Computed values

- monoclinic MgLi$_{2}$GeS$_{2}$Se$_{2}$ in C2, #5: DFT-r2SCAN (remark: doubtful) effective mass of electrons 0.55 m_e
- orthorhombic PtCrB in Cmcm, #63: DFT-r2SCAN Im ε$_{inter}$ at ħω = 3 eV 17, Im ε$_{inter}$ at ħω = 5 eV 8.2
- monoclinic SnTiF$_{6}$ in C2/m, #12: r²SCAN shifted to the HSE06 gap n at 589 nm along the indicatrix axis 14° from the crystallographic c axis 1.70, refractive index for 589 nm light polarised parallel to the b-axis 1.71, principal refractive index at 589 nm (48° from a) 1.72
- cubic Y$_{2}$O$_{3}$, Ge–H defect pair (Ge$_\text{Y}$–H$_\text{i}$): DFT-HSE06 charge-state transition level (0/2+) referenced to the VBM 3.22 eV, charge-state transition level (0/2+) under the CBM 2.43 eV, charge-state transition level (2-/0) referenced to the VBM 4.13 eV, charge-state transition level (2-/0) under the CBM 1.53 eV
- cubic Ni$_{5}$U in F$\bar{4}$3m, #216: DFT-r2SCAN spontaneous magnetization 0.018 T, spin polarization at the Fermi level -68 %
- monoclinic Np$_{3}$K$_{2}$RbS$_{8}$ in Cm, #8: r²SCAN+rVV10 effective mass of holes at 7° to the a-axis 4.3 m_e, hole eff. mass (b direction) 5.9 m_e, effective mass of holes at 7° to the ab-plane normal 19 m_e
- monoclinic GaMnTeO$_{6}$ in C2/c, #15: r²SCAN+U formation energy -1.64 eV/atom
- tetragonal In$_{2}$CdGeN$_{4}$ in I$\bar{4}$2m, #121: DD-r²SCANH with spin-orbit coupling lowest direct band-to-band transition energy minus band gap in DD-r2SCANH 0.00 eV
- tetragonal IrCoNb$_{2}$Si$_{2}$ in P$\bar{4}$m2, #115, 1 + 1 superlattice: DFT-HSE06 B$_{0}$ 222 GPa
- AgMn2Cl6 in P-31m: r²SCAN+U Im ε$_{inter}$ at ħω = 3 eV 0.22, Im ε$_{inter}$ at ħω = 5 eV 1.2
- tetragonal Rh$_{4}$Sr$_{2}$GeSb$_{3}$ in P$\bar{4}$m2, #115: DFT-r2SCAN density of states at the Fermi energy including spin-orbit interaction 0.62 per eV per atom
- orthorhombic CuCeSrSeS$_{2}$ in Cmcm, #63: DFT-r2SCAN VBM-referenced center of mass of the occupied Se 4p partial DOS -3.65 eV, 3p orbital population per S atom (occupied states) 4.9, VBM-referenced center of mass of the occupied S 3p partial DOS -3.52 eV
- tetragonal In$_{2}$Au$_{5}$Mg in I4/mmm, #139: DFT-r2SCAN DOS at the Fermi level 0.28 per eV per atom
- NaCl-type GaTe, +0.75% biaxial strain in the (001) plane: DFT-r2SCAN (remark: without LO-TO splitting) highest-frequency Γ mode without LO–TO splitting 84 cm-1 [experiment: unstrained GaTe (monoclinic, C2/m): highest zone-centre phonon = 283.8 cm⁻¹ (angle-resolved polarized Raman)]
- orthorhombic Mn$_{3}$Mo$_{3}$B$_{8}$ in Pmm2, #25: r²SCAN+DMFT at 600 K with a fixed double counting magnetic-ion character at the poorer band edge in DMFT, set to 0 if gapless or if a wide band determines the gap 0.00 %, average long-lived magnetic moment of the Mn atoms from DMFT 1.50 μ_B
- β-Na$_{3}$PS$_{4}$: DFT-r2SCAN average Bader volume per Na atom 9.9 Å³, average Bader volume per P atom 10.4 Å³, average Bader volume per S atom 32.4 Å³
- trigonal VUCsCl$_{6}$ in P312, #149: r²SCAN+U+rVV10 electron DOS effective mass 9.6 m_e, conduction band effective density of states N$_{c}$ at 300 K 7.5e+20 cm^-3, energy separation to the next conduction band of the same spin 0.03 eV, energy distance to the bottom of the conduction band of opposite spin 0.21 eV, hole DOS mass m$_{dh}$ 32 m_e, effective density of states in the valence band at 300 K 4.6e+21 cm^-3
- tetragonal HgCuCs$_{2}$F$_{6}$ in I4/mmm, #139: DFT-r2SCAN Cu spin moment magnitude (with SOC) 0.74 μ_B, total spin moment M$_{spin}$ with spin–orbit coupling (SOC) 1.00 μB per formula unit
- monoclinic CsVP$_{2}$O$_{8}$ in C2/m, #12: r²SCAN shifted to the HSE06 gap n at 589 nm along the indicatrix axis 17° from the crystallographic c axis 2.20, refractive index for 589 nm light polarised parallel to the b-axis 2.37, principal refractive index at 589 nm (22° from a) 2.38
- triclinic CaAs$_{3}$ in P$\bar{1}$, #2: DFT-r2SCAN atomic volume 23.4 Å³ per atom [experiment: volume = 22.86 Å³/atom (diffraction)]
- wurtzite CdSe in P63mc: DFT (LDA) calculated direct gap E$_{g}$,dir 0.320 eV [experiment: band gap = 1.74 eV (300 K)]
- Ta2O3(TeO3)2 in P21/c, V on Ta's site, site 4e at 0.37 0.0 0.6: DFT-HSE06 charge-state transition level (2-/-) referenced to the VBM 3.07 eV, charge-state transition level (2-/-) under the CBM 1.61 eV, charge-state transition level (4-/2-) referenced to the VBM 4.49 eV, charge-state transition level (4-/2-) under the CBM 0.18 eV
- orthorhombic Sn$_{2}$ZnMg$_{3}$ in Ibam, #72: DFT-r2SCAN mean Bader effective charge Q$_{B}$ of Mg 1.50 e, mean Bader effective charge Q$_{B}$ of Zn -0.25 e, mean Bader effective charge Q$_{B}$ of Sn -2.12 e
- cubic K$_{4}$H$_{3}$F in Pm$\bar{3}$m, #221: DFT-r2SCAN average Bader volume per K atom 22.8 Å³, average Bader volume per H atom 19.4 Å³, average Bader volume per F atom 20.5 Å³